Simulation summary

Formula & Symmetry & System & Functional & Remark & Result & experiment \\
\hline
Au$_{2}$PdMg$_{3}$ & P4/mmm & - & r²SCAN & - & Re(ε) at 633 nm -22; imaginary part of the dielectric function at 633 nm 14 & - \\
ordered In$_{0.2}$Sc$_{0.2}$Al$_{0.6}$N & R3m & under uniaxial strain of -2.4% in the [0001] direction & r²SCAN & - & E$_{strain}$ 7.494 meV/atom; σ$_{uniaxial}$ (tensile > 0) -8.116 GPa & - \\
P-3c1 Mg$_{4}$Nb$_{2}$O$_{9}$(0001)/P4/nmm SnO(001) heterojunction & - & - & r²SCAN+rVV10 with HSE06 band edges & - & valence band lineup (Mg$_{4}$Nb$_{2}$O$_{9}$ measured from SnO) -2.68 eV; conduction band lineup (Mg$_{4}$Nb$_{2}$O$_{9}$ measured from SnO) 2.33 eV & - \\
RbSO2F & P21/m & - & r²SCAN & - & frequency of the strongest IR mode 1170 cm⁻¹; integrated IR intensity (strongest peak) 638 km/mol; combined IR intensity of all vibrational modes 1449 km/mol; maximum polar-mode LO frequency ω$_{LO}$ 1231 cm⁻¹ & - \\
V$_{3}$CrO$_{10}$ & P-4m2 & - & r²SCAN+U+rVV10 & - & Pugh's ductility index (B/G) 1.76; P-wave velocity V$_{P}$ 5.98 km s⁻¹; shear-wave speed c$_{s}$ 3.40 km s⁻¹; average sound velocity 3.78 km s⁻¹; Debye temperature 488 K; theoretical minimum κ$_{L}$ 1.3 W/mK & - \\
ScLa$_{2}$Si$_{2}$ & Immm & - & r²SCAN & - & total magnetic moment per atom 0.00 Bohr magnetons per atom & - \\
CuCo$_{4}$Ti & F-43m & constrained to the TiCo$_{4}$Pt lattice & rev-vdW-DF2 & - & mean density of states in a window of roughly ±0.2 eV centred on E$_{F}$ 1.384 states/eV per atom; spin polarization near the Fermi level -64.74 %; largest local magnetic moment (spin contribution) 1.224 Bohr magnetons & - \\
GeSe & Cmc2$_{1}$ & - & r²SCAN+D4 & - & calculated direct gap E$_{g}$^dir 0.96 eV & GeSe (Pnma): smallest direct gap 1.15 eV (single crystal, room-temperature absorption) \\
V$_{2}$SiO$_{4}$ & Pnma & for T = 600 K & r²SCAN+U & - & κ$_{lat}$ 9.0 W/mK; isotopically pure lattice thermal conductivity 9.0 W/mK; lattice contribution to the thermal conductivity with 100 nm grains 6.2 W/mK; thermal diffusivity of the lattice 2.7 mm²/s; volumetric heat capacity at constant volume 3.34 MJ/(m³ K); anharmonic phonon linewidth as a percentage of phonon frequency (weighted by heat capacity) 1.7 & - \\
Al$_{3}$Li$_{2}$AsS$_{4}$ & P1 & - & r²SCAN & - & enthalpy of formation -1.25 eV atom⁻¹ & - \\
AuYSrSe$_{2}$S & Cmcm & - & r²SCAN & - & calculated E$_{g}$^dir (with SOC) 1.54 eV & - \\
monolayer PtS$_{2}$ in contact with Nb(100) & - & - & r²SCAN+rVV10 & the sheet didn't stay whole & work per unit area to rigidly separate the interface 7.225 J m-2; height of the monolayer above the substrate surface 1.359 Å; work function Φ of the contact 3.698 eV; vacuum level with the sheet relative to that without it 1.927 eV & - \\